Computed values

Q: What does GGA-PBEsol give for HfPd$_{2}$Si$_{2}$ in I4/mmm, No. 139?
A: The density of states within about 0.2 eV of the Fermi energy is 0.491 states/eV per atom.

Task: estimate the GGA-PBE result for the (010) surface of NbWGe2Si2 in Amm2 (9.4 Å film).
Answer: density of states within about 0.2 eV of the Fermi energy 0.576 states/eV per atom

Q: What does r²SCAN give for D022 TaNi$_{3}$ in I4/mmm, No. 139?
A: The density of states within about 0.2 eV of the Fermi energy is 0.364 states/eV per atom and the Fermi velocity averaged over the Fermi surface is 4.506 10⁵ m/s.

Q: What does GGA-PBE give for PtPd$_{3}$Ge$_{4}$ in Pm, No. 6 (-3% (001) biaxial strain)?
A: The density of states within about 0.2 eV of the Fermi energy is 0.320 states/eV per atom, the strain energy E$_{s}$ is 14.12 meV atom⁻¹ and the mean in-plane stress σ$_{∥}$ (positive = tensile) is -4.397 GPa.

Task: estimate the AM05 result for AuBNBr in P3m1 (remark: doubtful).
Answer: density of states within about 0.2 eV of the Fermi energy 0.190 states/eV per atom

Q: What does GGA-PBEsol give for hcp Ru in P63/mmc?
A: The density of states within about 0.2 eV of the Fermi energy is 0.773 states/eV per atom, the Fermi velocity averaged over the Fermi surface is 7.072 10⁵ m/s, the VRH shear modulus G is 216.8 GPa, the modulus of elasticity (Hill average) is 539.3 GPa, the elastic constant C$_{11}$ is 633.0 GPa and the elastic constant C$_{12}$ is 207.3 GPa.
When it is measured, the shear modulus is 172 GPa, the Young's modulus is 411.88 GPa, the C11 is 562.6 GPa (hcp) and the C12 is 188 GPa (hexagonal, single crystal, 298 K).

Task: estimate the r²SCAN result for LuRu$_{2}$Sn in Fm$\bar{3}$m, No. 225.
Answer: density of states within about 0.2 eV of the Fermi energy 1.053 states/eV per atom and Fermi velocity averaged over the Fermi surface 2.851 10⁵ m/s

Task: estimate the vdW-DF2 result for L12 TiIr$_{3}$ in Pm$\bar{3}$m, No. 221.
Answer: density of states within about 0.2 eV of the Fermi energy 0.830 states/eV per atom, Fermi velocity averaged over the Fermi surface 4.296 10⁵ m/s, VRH shear modulus G 127.2 GPa, modulus of elasticity (Hill average) 322.2 GPa, elastic constant C$_{11}$ 336.6 GPa and elastic constant C$_{12}$ 177.5 GPa

Task: estimate the r²SCAN result for HfCl$_{2}$ in Fm$\bar{3}$m, No. 225.
Answer: density of states within about 0.2 eV of the Fermi energy 1.402 states/eV per atom and Fermi velocity averaged over the Fermi surface 1.843 10⁵ m/s

Q: What does LDA give for NiCu$_{2}$ in Immm, No. 71?
A: The density of states within about 0.2 eV of the Fermi energy is 0.532 states/eV per atom and the Fermi velocity averaged over the Fermi surface is 4.913 10⁵ m/s.

Task: estimate the GGA-PBEsol result for Be in P63/mmc (+0.75% biaxial strain in the (10-10) plane).
Answer: density of states within about 0.2 eV of the Fermi energy 0.060 states/eV per atom, unscreened plasma energy averaged over polarisation directions 5.532 eV, orientation-averaged ρλ product 20.18 10⁻¹⁶ Ω m², strain energy E$_{s}$ 0.904 meV atom⁻¹ and mean in-plane stress σ$_{∥}$ (positive = tensile) 2.473 GPa

Q: What does r²SCAN+D3(BJ)-ATM give for Al2N in I41/amd?
A: The density of states within about 0.2 eV of the Fermi energy is 0.370 states/eV per atom, the unscreened plasma energy averaged over polarisation directions is 5.859 eV, the intraband plasma energy for polarisation parallel to the basal plane is 6.601 eV, the c-axis Drude plasma frequency is 3.979 eV, the orientation-averaged ρλ product is 9.754 10⁻¹⁶ Ω m² and the ρ$_{0λ}$ within the basal plane is 7.600 10⁻¹⁶ Ω m².

Q: What does PBE+SOC give for TiNb$_{2}$ in P$\bar{3}$m1, No. 164 (constrained to the TiW$_{2}$ lattice)?
A: The density of states within about 0.2 eV of the Fermi energy is 1.298 states/eV per atom and the Fermi velocity averaged over the Fermi surface is 2.921 10⁵ m/s.

Task: estimate the r²SCAN result for B2 ScAg in Pm-3m (at 5 GPa).
Answer: density of states within about 0.2 eV of the Fermi energy 0.684 states/eV per atom, Fermi velocity averaged over the Fermi surface 5.360 10⁵ m/s, unscreened plasma energy averaged over polarisation directions 5.512 eV and orientation-averaged ρλ product 9.631 10⁻¹⁶ Ω m²

Task: estimate the GGA-PBEsol result for the (11$\bar{2}$0) facet of RhCo in R$\bar{3}$m, No. 166 (t$_{film}$ = 5.2 Å).
Answer: density of states within about 0.2 eV of the Fermi energy 1.425 states/eV per atom, near-E$_{F}$ spin polarization -26.67 % and maximum local spin moment 1.987 Bohr magnetons

Q: What does GGA-PBE give for hexagonal TaB$_{2}$?
A: The density of states within about 0.2 eV of the Fermi energy is 0.344 states/eV per atom, the Fermi velocity averaged over the Fermi surface is 8.585 10⁵ m/s, the VRH shear modulus G is 203.9 GPa, the modulus of elasticity (Hill average) is 500.0 GPa, the elastic constant C$_{11}$ is 600.3 GPa and the elastic constant C$_{12}$ is 144.8 GPa.
Measurements on it find a shear modulus of 228 GPa (powder) and a Young's modulus of 550 GPa.